Simulation summary

tetragonal U4Pt2C3 (P4/mmm) was studied in DFT (PBE), where its crystal density equals 15.13 g/cm3, its E_compound − E_competing phases equals 63 meV/atom, its E_coh per atom equals 6.94 eV atom⁻¹ and its DOS at E_F equals 1.95 per eV per atom. Within r2SCAN meta-GGA, NaTaS3 (Cmcm) is found to have a formation energy per atom of -1.15 eV atom⁻¹. orthorhombic copper iron selenide (CuFeSe2) (Pna21) was studied in r²SCAN+rVV10, where its largest atom-resolved magnetic moment equals 3.40 μB, its saturation magnetization equals 0.00 T and its ferromagnetic stabilization energy relative to the lowest competing magnetic order equals -381 meV per magnetic atom. tetragonal LiCa2FeN2 (P42/mnm) was studied in r2SCAN meta-GGA, where its formation energy per atom equals -0.76 eV atom⁻¹. Within r2SCAN meta-GGA, tetragonal Rh5Be3Zn2 (P4/mmm) is found to have a crystal density of 9.55 g/cm3, an E_compound − E_competing phases of 22 meV/atom, an E_coh per atom of 4.69 eV atom⁻¹ and a DOS at E_F of 0.66 per eV per atom. tetragonal potassium tetrabromopalladate(II) (K2PdBr4) (P4/mmm) was studied in r2SCAN meta-GGA, where its CBM effective mass equals 0.82 m₀. trigonal NiCuSn (P3m1) was studied in PET-OMat-S (machine-learned potential), where its lowest Γ-point phonon frequency excluding acoustic modes (imaginary reported as negative) equals 88.40 cm⁻¹. Within r2SCAN meta-GGA, Mg2Ti4C3O3 (P-3m1) is found to have an intrinsic resistivity at 300 K of 30.0 μΩ·cm. hexagonal ZrP (P63/mmc) was studied in r2SCAN meta-GGA, where its average 700–1350 nm optical absorption per particle volume for a small spherical nanoparticle in water equals 5.5 μm² per μm³ and its average 400–700 nm optical absorption per particle volume for a small spherical nanoparticle in water equals 17.4 μm² per μm³. Within DFT (PBEsol), hexagonal tungsten carbide (+2.4% uniaxial deformation along [0001]) is found to have a near-Fermi-level density of states (DOS, window half-width ≈ 0.2 eV) of 0.134 states/eV per atom, an intraband plasma frequency ω_p (isotropic average) of 3.119 eV, a ħω_p,ab of 2.870 eV, a c-axis Drude plasma frequency of 3.565 eV, a mean ρ_0 × λ over crystal directions of 28.45 10⁻¹⁶ Ω m² and a resistivity–mean free path product in the basal plane of 31.50 10⁻¹⁶ Ω m². Measurements on ThNiSn (F-43m) find a volume of 23.35 Å³/atom (diffraction). ThNiSn (Pnma) was studied in r2SCAN meta-GGA, where its volume per atom equals 21.9 Å3/atom. Within r²SCAN+rVV10, tetragonal Co2ZrSi2 (I4/mmm) is found to have a near-Fermi-level density of states (DOS, window half-width ≈ 0.2 eV) of 0.433 states/eV per atom. Within r2SCAN meta-GGA, tetragonal ScFe4Si8 (I4/mmm) is found to have a volume per atom of 11.9 Å3/atom. Within DFT (PBEsol), tetragonal B3N2As (I-4m2) (-2% uniaxial deformation along [100]) is found to have a lowest Γ-point phonon frequency excluding acoustic modes (imaginary reported as negative) of 253.2 cm⁻¹, a directionally averaged lattice thermal conductivity κ_L at 300 K of 124.6 W/(m·K), a lattice contribution to the thermal conductivity normal to the c axis at 300 K of 154.8 W/(m·K) and a Tr(κ_L)/3 at 300 K with zero isotopic mass variance of 129.5 W/(m·K). orthorhombic ordered In0.5Al0.5As0.5P0.5 (Pmm2) was studied in GW (G0W0@PBE), where its theoretical bandgap energy equals 1.62 eV. Within DFT (PBE), Ti6SnSb (Pm-3) is found to have a theoretical bandgap energy of 0.00 eV. Within r2SCAN meta-GGA, tetragonal LiSr2PdH6 (P4/mmm) is found to have a formation energy per atom of -0.59 eV atom⁻¹. LiCaBi (P4/nmm) was studied in HSE06 hybrid DFT, where its theoretical minimum vertical gap between the valence and conduction bands equals 1.37 eV. Within r2SCAN meta-GGA, orthorhombic cobalt phosphosulfide (CoPS) (Pmn21) is found to have a formation energy per atom of -0.61 eV atom⁻¹. When BiCuSCl2 (Cmcm) is measured, the band gap is 1.44 eV (polycrystal, optical transmission). BiCuSCl2 (Cmcm) was studied in HSEsol, where its theoretical bandgap energy equals 1.69 eV. Within VASP (PBE+U), Na–O in 400 nm of Ga18In18N36, doped to 3e16 cm⁻³ is found to have a defect energy level relative to the valence band maximum of 0.9177 eV, a log10 of the SRH recombination lifetime of -8.99 s, a V_oc of 1.11 V and a base-10 logarithm of the dark current density of -11.0 A/cm². Within DFT (PBEsol), SrN2 (I4/mmm) is found to have an electrical resistivity anisotropy ratio (max/min) of 2.01, an electrical resistivity due to phonon scattering at 300 K along the least resistive direction of 8.62 μΩ·cm, an electrical resistivity of a square nanowire 8 nm wide at 300 K of 13.5 μΩ·cm, a τ_Drude(300 K) of 13.7 fs, a ħω_p (PBEsol) of 5.25 eV and an electron-phonon resistivity at 77 K in the Ziman approximation of 1.44 μΩ·cm. tetragonal LaRu2As2 (I4/mmm) was studied in DFT (PBE), where its lowest Γ-point phonon frequency excluding acoustic modes (imaginary reported as negative) equals 88.08 cm⁻¹. Within MACE-MPA-0+D3(BJ) (machine-learned potential), a free-standing 2D crystal of monoclinic arsenic triselenide (As2Se3) (P21/c) (number of layers: 1) is found to have a cleavage energy E_cl of 0.33 J/m2.